Calculated properties

r²SCAN run on sulvanite-type NbCu3Te4 (space group P-43m, No. 215) finished: density of states within about 0.2 eV of the Fermi energy = 0.156 states/eV per atom
r²SCAN run on beta-FeB (space group Pnma) finished: density of states within about 0.2 eV of the Fermi energy = 0.528 states/eV per atom, DOS spin polarization near EF = -43.32 %, Hill shear modulus = 159.3 GPa, E_VRH = 387.5 GPa, maximum atom-resolved spin moment = 2.180 μB, νH = 0.216 [observed: Young's modulus = 343 GPa (298 K), ordered moment = 1.1 μB (for Fe, 4 K, magnetisation), Poisson's ratio = 0.15]
r2SCAN+rVV10 run on FeNi3 (space group I4/mmm, No. 139), with the lattice vectors of Ni3Al (remark: doubtful: the average over energy may be far from the value at the Fermi level itself, and can even change the other way) finished: density of states within about 0.2 eV of the Fermi energy = 0.880 states/eV per atom
DFT-LDA run on SnTiZrTe6 (space group P3m1, No. 156) finished: density of states within about 0.2 eV of the Fermi energy = 0.433 states/eV per atom
WC run on AgCuCaBa (space group Amm2, No. 38), with the lattice vectors of BaCaAuAg finished: density of states within about 0.2 eV of the Fermi energy = 0.648 states/eV per atom, mean Fermi velocity ⟨vF⟩ = 4.407 10⁵ m/s
MS-B86bl run on Ti4GeC2P (space group P-6m2, No. 187), uniaxially strained by -0.5% along [11-20] finished: density of states within about 0.2 eV of the Fermi energy = 0.373 states/eV per atom
DFT-LDA run on RhAuBaP2 (space group I-4m2, No. 119) finished: density of states within about 0.2 eV of the Fermi energy = 0.796 states/eV per atom
PBEsol+SOC run on SrCaSb2As2 (space group Pm, No. 6) finished: density of states within about 0.2 eV of the Fermi energy = 0.279 states/eV per atom
r²SCAN run on CrTa5 (space group C2/m, No. 12), uniaxially strained by -1% along [001] finished: density of states within about 0.2 eV of the Fermi energy = 1.146 states/eV per atom, E_strain = 1.016 meV per atom, σ_uniaxial (tensile > 0) = -1.854 GPa
r²SCAN run on HfTa4Fe (space group C2/m) finished: density of states within about 0.2 eV of the Fermi energy = 1.010 states/eV per atom, DOS spin polarization near EF = 0.74 %, maximum atom-resolved spin moment = 1.776 μB
HSE run on SrTi2N3 (space group Immm) finished: density of states within about 0.2 eV of the Fermi energy = 0.274 states/eV per atom, Hill shear modulus = 110.5 GPa, E_VRH = 276.2 GPa, νH = 0.250, aggregate compressional wave velocity VP = 8.099 km s⁻¹, polycrystalline transverse sound velocity = 4.678 km s⁻¹
r2SCAN+SOC run on MnTiNbAu (space group P4mm) finished: density of states within about 0.2 eV of the Fermi energy = 0.697 states/eV per atom, maximum atom-resolved spin moment = 3.578 μB, maximum absolute site-resolved orbital moment m_orb = 0.020 μB
HLE17 run on Ga7Bi2 (space group P-31m) finished: density of states within about 0.2 eV of the Fermi energy = 0.475 states/eV per atom
GGA-PBEsol run on FeB-type MnB (space group Pnma), +1.5% biaxial strain in the (010) plane, other dimensions held finished: density of states within about 0.2 eV of the Fermi energy = 0.562 states/eV per atom, DOS spin polarization near EF = 34.42 %, maximum atom-resolved spin moment = 1.869 μB, E_strain = 5.953 meV per atom, average in-plane normal stress (+ tensile, − compressive) = 8.954 GPa
r²SCAN run on TaNb6Ru7 (space group C2/m), (110) surface, 8.5 Å film finished: density of states within about 0.2 eV of the Fermi energy = 0.748 states/eV per atom
GGA-PBEsol run on Ru2WV3, film, in (010) orientation,, approximately 13 Å thick, {110} in cubic notation, with iron replacing the outermost ruthenium finished: density of states within about 0.2 eV of the Fermi energy = 0.763 states/eV per atom, DOS spin polarization near EF = -3.72 %
WC run on Ni2B (space group I4/mcm, No. 140), +2.4% [001] uniaxial strain, lateral dimensions fixed finished: density of states within about 0.2 eV of the Fermi energy = 0.600 states/eV per atom
DFT-LDA run on ScZrNi2 (space group P4/mmm) finished: density of states within about 0.2 eV of the Fermi energy = 0.962 states/eV per atom, mean Fermi velocity ⟨vF⟩ = 3.882 10⁵ m/s
HSE run on Zn2YSi2 (space group C2/m, No. 12), with the lattice vectors of YAl2Si2 finished: density of states within about 0.2 eV of the Fermi energy = 0.245 states/eV per atom
r2SCAN+SOC run on LaMnGe (space group P4/nmm), -2% uniaxial strain along [001] finished: density of states within about 0.2 eV of the Fermi energy = 0.860 states/eV per atom, maximum atom-resolved spin moment = 3.532 μB, maximum absolute site-resolved orbital moment m_orb = 0.003 μB [observed: unstrained LaMnGe (P4/nmm): ordered moment = 3.58 μB (for Mn, 2 K, neutron powder diffraction)]
r2SCAN+SOC run on Sn2GaTi6 (space group P-62m, No. 189) finished: density of states within about 0.2 eV of the Fermi energy = 0.773 states/eV per atom
GGA-PBEsol run on GaAu2Cd (space group P63/mmc, No. 194) finished: density of states within about 0.2 eV of the Fermi energy = 0.198 states/eV per atom
GGA-PBEsol run on AlPbZnZr (space group Pmmm, No. 47), biaxial ε∥ = -2.4%, (001) plane finished: density of states within about 0.2 eV of the Fermi energy = 0.421 states/eV per atom, mean Fermi velocity ⟨vF⟩ = 5.752 10⁵ m/s, E_strain = 8.951 meV per atom, average in-plane normal stress (+ tensile, − compressive) = -3.206 GPa
DFT-LDA run on Ni5Ge, film, in (100) orientation,, ca. 11 Å thick, outermost nickel exchanged for platinum finished: density of states within about 0.2 eV of the Fermi energy = 1.353 states/eV per atom, DOS spin polarization near EF = -1.40 %, maximum atom-resolved spin moment = 0.013 μB